First-principles data

Calculations on zinc-blende strontium oxide in F-43m, no. 216 with DFT (r2SCAN) yield a volume of 21.8 Å³/atom. Experimentally, SrO (Fm-3m) has a volume of 17.19 Å³/atom (298 K, diffraction). Calculations on MgBe2P2 in P-3m1, no. 164 with DFT (r2SCAN) (remark: without LO-TO splitting) yield a highest zone-center phonon of 529 cm-1. With hybrid DFT (HSE06), we obtain for potassium hexafluoroantimonate (KSbF6) in P-31c, no. 163 a volume of 21.8 Å³/atom. With r²SCAN+rVV10, we obtain for Pb3(CO3)2F2 in C2 a density of 7.00 g/cm³, an energy above competing phases of 31 meV/atom and a cohesive energy of 5.10 eV/atom. Calculations on CsRbNa2O4 in P-3m1 (temperature: 300) with PET-OMAD, anharmonic (SCPH) (on a structure that the potential relaxed and DFT didn't) yield a lowest static frequency in the superlattice at 300 K by SCPH in a learned potential of 30 cm⁻¹, a static frequency of the softest mode that doubles the cell at 300 K by SCPH in a learned potential of 30 cm⁻¹, a static frequency of the lowest optical mode at Γ, if it's polar, at 300 K by SCPH in a learned potential of 49 cm⁻¹, a vibrational free energy at 300 K by SCPH in a learned potential of -9.6 meV per atom and a temperature from which it is stable by SCPH in a learned potential of 0.0 K. Calculations on ThSi4O10 in P4/ncc, no. 130 with DFT (r2SCAN) yield a density of 3.64 g/cm³, an energy above competing phases of 138 meV/atom and a cohesive energy of 6.66 eV/atom. With rev-vdW-DF2, we obtain for SrCAs2 in R-3m, no. 166 a volume of 34.1 Å³/atom. Calculations on NaIr2As2 in I4/mmm, no. 139 with r²SCAN+rVV10 yield a density of 9.54 g/cm³, a cohesive energy of 4.88 eV/atom and a states at Fermi level of 0.259 per eV per atom. With PET-OMAD-S (machine-learned potential), we obtain for Li3La in Pm-3m, no. 221 a volume of 27.2 Å³/atom. Calculations on Mn6PtAu2 in Immm, no. 71 with DFT (r2SCAN) yield a density of 11.05 g/cm³, an energy above competing phases of 8 meV/atom, a cohesive energy of 3.95 eV/atom and a states at Fermi level of 0.46 per eV per atom. Calculations on K2Zr3Se6 in C2/m, no. 12 with DFT (PBE) yield a density of 4.48 g/cm³, an energy above competing phases of -36 meV/atom, a cohesive energy of 4.69 eV/atom and a states at Fermi level of 0.41 per eV per atom. Calculations on monoclinic sodium hexafluoroaluminate (ion: Na, by: vacancy) with the learned potential PET-MAD (on structures that it relaxed and DFT didn't) yield a migration barrier for Na by vacancies along the easiest path, by a learned potential of 0.39 eV and a migration barrier for Na by vacancies in all three directions, by a learned potential of 0.47 eV.